First-principles data

r2SCAN meta-GGA gives NpAcBa2O6 in P21/c an effective mass of electrons along the crystallographic b axis of 35 mₑ.
r2SCAN+rVV10 predicts that Tl3UGe2Se6 in C2/m has an effective mass of electrons along the crystallographic b axis of 1.9 mₑ, an electron effective mass at 2° from the a axis of 2.0 mₑ and a me* at 2° from the ab-plane normal of 20 mₑ.
r2SCAN+rVV10 predicts that phosphorus in Amm2 has an effective electron mass in the a direction of 0.38 mₑ, an electron effective mass along the c axis of 0.62 mₑ and an effective mass of electrons along the crystallographic b axis of 0.76 mₑ. When P (black phosphorus, Cmce) is measured, the electron mass is 0.38 m_e (single crystal, cyclotron mass, field perpendicular to ab plane, 10.4 meV, cyclotron resonance). When P (orthorhombic black phosphorus, Cmce) is measured, the electron mass is 0.047 m_e (single crystal, along c, time-resolved ARPES).
r2SCAN meta-GGA predicts that MgPb2TeO8 in Cmmm has an electron effective mass along the c axis of 0.19 mₑ, an effective mass of electrons along the crystallographic b axis of 0.20 mₑ and an effective electron mass in the a direction of 0.21 mₑ.
r2SCAN+rVV10 gives GaAgLa2Te5 in Cmc21 an effective electron mass in the a direction of 0.18 mₑ, an electron effective mass along the c axis of 1.1 mₑ and an effective mass of electrons along the crystallographic b axis of 2.3 mₑ.
r2SCAN+U gives Ti4Fe2Ba2O13 in C2/m an effective mass of electrons along the crystallographic b axis of 10 mₑ and an electron effective mass at 2° from the normal to the bc plane of 39 mₑ.
r2SCAN meta-GGA predicts that Cr2GaCsO8 in P-3m1 has an electron effective mass in the ab plane of 5.1 mₑ and an electron effective mass along the c axis of 11 mₑ.
r2SCAN meta-GGA predicts that BaTe2O6 in Cmcm has an effective electron mass in the a direction of 0.71 mₑ, an electron effective mass along the c axis of 1.4 mₑ and an effective mass of electrons along the crystallographic b axis of 1.7 mₑ.
r2SCAN+rVV10 predicts that CdH2SBr2 in Cmc21 has an electron effective mass along the c axis of 0.34 mₑ, an effective mass of electrons along the crystallographic b axis of 0.38 mₑ and an effective electron mass in the a direction of 0.43 mₑ.
r2SCAN meta-GGA gives TbHP4O12 in P21/c an electron mass 6° off the c-axis of 0.58 mₑ and an electron effective mass perpendicular to that direction of 0.55 mₑ.
r2SCAN+rVV10 gives PuMnTlSe3 in Cmcm an effective electron mass in the a direction of 7.2 mₑ, an electron effective mass along the c axis of 8.0 mₑ and an effective mass of electrons along the crystallographic b axis of 17 mₑ.
r2SCAN meta-GGA gives PuNa5O6 in C2/m an effective mass of electrons along the crystallographic b axis of 8.0 mₑ, an electron effective mass at 7° from the normal to the bc plane of 11 mₑ and an electron mass 7° off the c-axis of 22 mₑ.
r2SCAN meta-GGA gives Ir2TiHfSb2 in Pm a me* at 4° from the ab-plane normal of 0.61 mₑ, an effective mass of electrons along the crystallographic b axis of 0.92 mₑ and an electron effective mass at 4° from the a axis of 0.96 mₑ.
r2SCAN meta-GGA predicts that Sr2AgBiO6 in P21/c has an effective mass of electrons along the crystallographic b axis of 1.9 mₑ, an electron effective mass at 11° from the normal to the bc plane of 5.7 mₑ and an electron mass 11° off the c-axis of 7.8 mₑ.
r2SCAN+rVV10 gives SnRbSbTe3 in P21/m an effective mass of electrons along the crystallographic b axis of 0.15 mₑ, an effective mass of electrons in the [101] direction of 1.2 mₑ and an effective electron mass at 13° to the [10−1] direction of 4.3 mₑ.
r2SCAN+rVV10 predicts that MgGe2Te3 in Immm has an electron effective mass along the c axis of 0.15 mₑ, an effective electron mass in the a direction of 0.23 mₑ and an effective mass of electrons along the crystallographic b axis of 0.36 mₑ.
r2SCAN+U predicts that Ca2CrO7P in Cm has an electron effective mass along the c axis of 1.7 mₑ, an electron effective mass perpendicular to the bc plane of 11 mₑ and an effective mass of electrons along the crystallographic b axis of 46 mₑ.
r2SCAN+rVV10 predicts that arsenic triselenide in R-3m has an electron effective mass in the ab plane of 0.12 mₑ and an electron effective mass along the c axis of 0.52 mₑ. Measurements on As2Se3 (phase not stated) find an electron mass of 0.36 m_e.
r2SCAN+rVV10 predicts that Mo2SeS3 in P3m1 has an electron effective mass in the ab plane of 0.45 mₑ.
r2SCAN+rVV10 gives PdRb2BrCl3 in Amm2 an electron effective mass along the c axis of 0.71 mₑ, an effective mass of electrons along the crystallographic b axis of 0.83 mₑ and an effective electron mass in the a direction of 11 mₑ.
r2SCAN+rVV10 predicts that ZnRbPS4 in P21/m has an effective mass of electrons along the crystallographic b axis of 0.74 mₑ, an effective electron mass at 2° to the [101] direction of 1.0 mₑ and an effective electron mass at 22° to the [10−1] direction of 11 mₑ.
r2SCAN+rVV10 predicts that C4H5CdN3O6 in P21/c has an effective electron mass in the a direction of 6.8 mₑ, an effective electron mass along c* of 32 mₑ and an effective mass of electrons along the crystallographic b axis of 33 mₑ.
r2SCAN+rVV10 predicts that C13H16N2O6S in P1 has an effective electron mass in the a direction of 3.9 mₑ and a me* at 18° from the ab-plane normal of 44 mₑ.
r2SCAN+rVV10 predicts that praseodymium oxyiodide in P4/nmm has an electron effective mass in the ab plane of 1.3 mₑ and an electron effective mass along the c axis of 1.1 mₑ.
r2SCAN+rVV10 gives InGaHfCl6 in P312 an electron effective mass in the ab plane of 5.5 mₑ and an electron effective mass along the c axis of 1.2 mₑ.
r2SCAN meta-GGA predicts that Y2Ba9Si6O24 in R-3 has an electron effective mass in the ab plane of 0.56 mₑ and an electron effective mass along the c axis of 0.57 mₑ.
r2SCAN meta-GGA predicts that PbZrO3 in I4/mcm has an electron effective mass in the ab plane of 0.29 mₑ and an electron effective mass along the c axis of 0.51 mₑ.
r2SCAN+rVV10 predicts that WO2F2 in Cmcm has an effective mass of electrons along the crystallographic b axis of 0.59 mₑ and an effective electron mass in the a direction of 1.2 mₑ.
r2SCAN meta-GGA gives silica in I-4 an electron effective mass in the ab plane of 0.58 mₑ and an electron effective mass along the c axis of 0.57 mₑ. In experiments on SiO2 (amorphous), the electron mass is 0.5 m_e (film, tunnelling effective mass, thermally grown thin oxide, Fowler-Nordheim tunnelling).
r2SCAN+rVV10 predicts that SrHgPaBr6 in P-31c has an electron effective mass in the ab plane of 18 mₑ.
r2SCAN+rVV10 predicts that C10H8N4 in P-1 has an effective electron mass in the a direction of 2.5 mₑ, an effective mass of electrons (2° from the normal to the a–c plane) of 12 mₑ and a me* at 3° from the ab-plane normal of 29 mₑ.
r2SCAN meta-GGA predicts that plutonyl sulfate in P21/c has an effective electron mass at 17° to the [10−1] direction of 6.7 mₑ and an effective mass of electrons along the crystallographic b axis of 36 mₑ.